Within r²SCAN+rVV10, SrZnSb<sub>2</sub> in Pnma, no. 62 is found to have a computed E<sub>gap</sub> of 0.0 eV. Within r²SCAN, Sc2Ni2Rh4C in I4/mmm is found to have a number of 2p electrons per carbon atom in filled states of 3.2 and an E<sub>F</sub>-referenced center of mass of the occupied C 2p partial DOS of -5.92 eV. Within r²SCAN+rVV10, RbCu<sub>2</sub>I<sub>3</sub> in Pnma, no. 62 is found to have an unsigned quadrupole coupling constant (QCC) of Cu of 8.82 MHz and a highest nuclear quadrupole resonance frequency of copper of 4.80 MHz. Ba<sub>2</sub>InGa<sub>3</sub> in Fmmm, no. 69 was studied in r²SCAN, where its PDOS(E<sub>F</sub>) of barium 5d orbitals per eV per atom of Ba equals 0.53, its PDOS(E<sub>F</sub>) of indium 5s orbitals per eV per atom of In equals 0.006, its PDOS(E<sub>F</sub>) of indium 5p orbitals per eV per atom of In equals 0.58, its PDOS(E<sub>F</sub>) of gallium 4s orbitals per eV per atom of Ga equals 0.006 and its PDOS(E<sub>F</sub>) of gallium 4p orbitals per eV per atom of Ga equals 0.47. GaIn3N3As in P3m1 was studied in HSE06, where its formation energy per atom equals 0.1 eV atom⁻¹. Within HSE06, RaAc<sub>2</sub>PtO<sub>5</sub> in P4/mbm, no. 127 is found to have a computed E<sub>gap</sub> of 3.7 eV. MnPd2 in Pnma was studied in r²SCAN, where its formation energy per atom equals -0.5 eV atom⁻¹. C20H24CuN18O8 in P-1 was studied in r²SCAN+rVV10, where its elastic constant C<sub>24</sub> equals 0.4 GPa, its elastic constant C<sub>25</sub> equals 1.7 GPa, its elastic constant C<sub>26</sub> equals -0.3 GPa, its elastic constant C<sub>34</sub> equals -0.6 GPa, its elastic constant C<sub>35</sub> equals 0.2 GPa and its elastic constant C<sub>36</sub> equals -1.3 GPa. Within r²SCAN, AgBiMo<sub>2</sub>O<sub>8</sub> in I-4m2, no. 119 is found to have a principal component of the electric field gradient at the silver site of 5.67 ×10²¹ V/m², an asymmetry parameter η of the Ag EFG tensor of 0.00, a principal component of the electric field gradient at the bismuth site of 9.27 ×10²¹ V/m², an asymmetry parameter η of the Bi EFG tensor of 0.00, an unsigned quadrupole coupling constant (QCC) of Bi of 94.6 MHz and a highest nuclear quadrupole resonance frequency of bismuth of 15.8 MHz. Within LDA, a sheet of ZrS2 is found to have an electron affinity of 5.5 eV. Within r²SCAN+rVV10, the Nb<sub>5</sub>Se<sub>4</sub> (100)/LaYO<sub>3</sub> (100) interface (remark: this method failed a lab check: work of separation) is found to have an interfacial work of separation of 0.71 J/m². K3NbTe4 in I-43m was studied in r²SCAN+rVV10, where its asymmetry parameter η of the Te EFG tensor equals 0.00. Within r²SCAN+rVV10, Ba<sub>4</sub>TiSb<sub>4</sub> in P4<sub>2</sub>/nmc, no. 137 is found to have a phonon free energy at 50 K of 17 meV atom⁻¹, a phonon free energy at 100 K of 8 meV atom⁻¹, a phonon free energy at 200 K of -24 meV atom⁻¹, a phonon free energy at 298 K of -67 meV atom⁻¹, a phonon free energy at 600 K of -245 meV atom⁻¹ and a phonon free energy at 1000 K of -541 meV atom⁻¹. Sc<sub>2</sub>PaMoO<sub>8</sub> in Cmmm, no. 65 was studied in r²SCAN, where its maximum integrated spin magnetization within an atomic sphere equals 0.47 μ_B. Within r²SCAN, SrLaAgZn in P4mm is found to have a CIE 1976 lightness of 81, a redness (a*) of 0.00, a yellowness (b*) of 10 and a metric chroma C*<sub>ab</sub> of 10. Within PET-OMAD-S (machine-learned potential), Si<sub>3</sub>CSn<sub>2</sub> in Imm2, no. 44 (under biaxial strain of +0.75% in the (100) plane) is found to have a volume of 20 Å³/atom. Within r²SCAN with HSE06 band edges, F on Se's site in Mg5Se4S in Immm (site 4j at 0.5 0 0.3, in the growth that favours it most) is found to have a charge-state +1 formation energy (E<sub>F</sub> at the VB maximum) of -1.02 eV, a charge-state 0 formation energy (E<sub>F</sub> at the VB maximum) of 1.66 eV and a charge-state -1 formation energy (E<sub>F</sub> at the VB maximum) of 4.99 eV. Within HSE06, LiAlCr<sub>4</sub>S<sub>8</sub> in F-43m, no. 216 is found to have a computed E<sub>gap</sub> of 2.6 eV. BaSr<sub>2</sub>CaZn in P4/mmm, no. 123 was studied in r²SCAN, where its CIE 1976 lightness equals 78, its redness (a*) equals 2, its yellowness (b*) equals 0.00 and its metric chroma C*<sub>ab</sub> equals 2. Within r²SCAN, GaAl<sub>2</sub>B<sub>2</sub>P<sub>4</sub>N in Imm2, no. 44 is found to have a formation energy per atom of -0.4 eV atom⁻¹. Measurements on Li2CaSiO4 (I-42m) find a volume of 10.33 Å³/atom (diffraction). Within r²SCAN+rVV10, lithium calcium silicate in I-42m, no. 121 is found to have a volume of 10 Å³/atom. Within r²SCAN, YRh2B2C in I4/mmm is found to have a mean Bader basin volume V<sub>Bader</sub> of Y of 14.0 Å^3, a mean Bader basin volume V<sub>Bader</sub> of Rh of 16.5 Å^3, a mean Bader basin volume V<sub>Bader</sub> of B of 5.5 Å^3 and a mean Bader basin volume V<sub>Bader</sub> of C of 15.5 Å^3. Ga3AlBSb5 in R3m was studied in PET-MAD-S 1.6 (machine-learned potential), where its minimum optical phonon frequency ω<sub>min</sub> at the Γ point (imaginary modes negative) equals 38.25 cm⁻¹. Within r²SCAN+U shifted to the HSE06 gap, Mg14ZnNiO16 in P4/mmm is found to have a direct absorption onset at α = 1 μm⁻¹ of 5.83 eV, a computed absorption onset energy minus bandgap of 0.18 eV, a direct absorption onset at α = 10 μm⁻¹ of 5.91 eV, an absorption coefficient at 589 nm from direct transitions of 0.00 per μm and a η<sub>max</sub> of an ideal 0.5 μm thick solar cell (direct transitions only) of 0.0 %.